DFT results

Task: estimate the hybrid DFT (HSE06) result for SnCa₂Te₃ (space group P-3m1).
Answer: compression modulus 41 GPa

Task: estimate the DFT (r2SCAN) result for PaV31C31H (space group C2/m).
Answer: compression modulus 288 GPa

Task: estimate the r2SCAN+rVV10 result for NH₃OF₄ (space group P1).
Answer: compression modulus 16 GPa

Task: estimate the DFT (r2SCAN) result for MnAu5Bi (space group P4/mmm).
Answer: compression modulus 107 GPa

Q: What does DFT (r2SCAN) give for BaRhAl (space group Pnma)?
A: The compression modulus is 31 GPa.

Q: What does DFT (r2SCAN) give for NaPr₂S₂O₈F₃ (space group C2/c)?
A: The compression modulus is 93 GPa.

Task: estimate the DFT (r2SCAN) result for Al₂IrCo (space group Fm-3m).
Answer: compression modulus 203 GPa

Q: What does DFT (r2SCAN) give for Sr3Fe2B4C4AsP (space group Pcca)?
A: The compression modulus is 105 GPa.

Task: estimate the DFT (r2SCAN) result for Bi₂La₂SrO₂ (space group I4/mmm).
Answer: compression modulus 51 GPa

Task: estimate the DFT (PBEsol) result for Zn₃Se₂Te (space group I-4m2).
Answer: compression modulus 59 GPa

Q: What does DFT (r2SCAN) give for SmCuAl (space group P-62m)?
A: The compression modulus is 82 GPa.

Q: What does DFT (r2SCAN) give for In₄Sc₂Na₃K₃O₁₂ (space group P-3m1)?
A: The compression modulus is 106 GPa.

Q: What does PET-OMAD-S (machine-learned potential) give for ZnMg₄Te₅ (space group R3m)?
A: The compression modulus is 36 GPa.

Task: estimate the DFT (r2SCAN) result for CaPd4Bi2 (space group P42/mnm).
Answer: compression modulus 95 GPa

Task: estimate the PET-OMat-S (machine-learned potential) result for Ta10VMo (space group C2/m).
Answer: compression modulus 189 GPa

Task: estimate the DFT (r2SCAN) result for NiY₂S (space group Cmcm).
Answer: compression modulus 87 GPa

Q: What does DFT (r2SCAN) give for Mn₂BaAs₂ (space group P-3m1)?
A: The compression modulus is 53 GPa.

Q: What does DFT (r2SCAN) give for Zr2CoNi (space group Fm-3m)?
A: The compression modulus is 136 GPa.

Q: What does DFT (r2SCAN) give for Zn₂CuY₈ (space group C2/m)?
A: The compression modulus is 51 GPa.

Q: What does r2SCAN+rVV10 give for BiCaBa (space group I4/mmm)?
A: The compression modulus is 30 GPa.

Task: estimate the HSE06, Reuss's bound, as under hydrostatic pressure result for NaSi₃BO₈ (space group P-1).
Answer: compression modulus 67 GPa
As measured, it has a bulk modulus of 69.8 GPa (triclinic feldspar, B ordered in T1o, single crystal, 300 K, high-pressure single-crystal X-ray diffraction).

Task: estimate the DFT (PBEsol) result for Al₃RuHf₂ (space group P6₃/mmc).
Answer: compression modulus 153 GPa

Q: What does r2SCAN+U+rVV10 give for NiRbBr₃ (space group P6₃/mmc)?
A: The compression modulus is 21 GPa.

Q: What does r2SCAN+rVV10 give for Ga₂SrSe₄ (space group Cccm)?
A: The compression modulus is 36 GPa.